[r2SCAN meta-GGA] TiO(SeO₄) (P2₁/c): mean atomic volume = 13.3 Å^3/atom
[GGA-PBEsol] β1-Cu₃Al, under an applied pressure of 15 GPa: mean atomic volume = 11.0 Å^3/atom
[GGA-PBE] tetragonal SrZrO₃: mean atomic volume = 14.2 Å^3/atom [lab value: SrZrO3 (Pnma): volume 13.79 Å³/atom (diffraction)]
[GGA-PBEsol] PbFI (P4/nmm): mean atomic volume = 26.2 Å^3/atom [lab value: volume 26.33 Å³/atom (293 K, diffraction)]
[HSE06 hybrid DFT] BaSi(BO₃)₂ (R3̄): mean atomic volume = 11.0 Å^3/atom
[r2SCAN meta-GGA] Lu₂Ag₂Al (P4/mbm): mean atomic volume = 21.6 Å^3/atom
[r2SCAN+rVV10] beta-Pb₃V₂O₈: mean atomic volume = 15.1 Å^3/atom [lab value: Pb3V2O8 (R-3m): volume 16.27 Å³/atom (diffraction)]
[r2SCAN meta-GGA] VSbO₅ (C2/c): mean atomic volume = 14.4 Å^3/atom
[HSE06 hybrid DFT] tetragonal PbSnF₄: mean atomic volume = 17.3 Å^3/atom
[r2SCAN meta-GGA] LaRu₂Al₂B (P4/mmm): mean atomic volume = 16.8 Å^3/atom [lab value: volume 16.73 Å³/atom (295 K, diffraction)]
[r2SCAN meta-GGA] BaHfS₃ (P6₃mc): mean atomic volume = 25.7 Å^3/atom
[GGA-PBE] LaOsP (P4/nmm), spin-paired calculation: mean atomic volume = 22.4 Å^3/atom
[HSE06 hybrid DFT] BiMgO₂Br (Cmcm): mean atomic volume = 18.6 Å^3/atom
[GGA-PBE] cubic PbTiO3 (Pm-3m): mean atomic volume = 12.5 Å^3/atom [lab value: PbTiO3 (P4mm): volume 12.63 Å³/atom (diffraction)]
[GGA-PBE] Li₃Si (C2/m): mean atomic volume = 17.1 Å^3/atom
[PET-OMAD-S (machine-learned potential)] IrCuIn₂ (P4/mmm): mean atomic volume = 16.5 Å^3/atom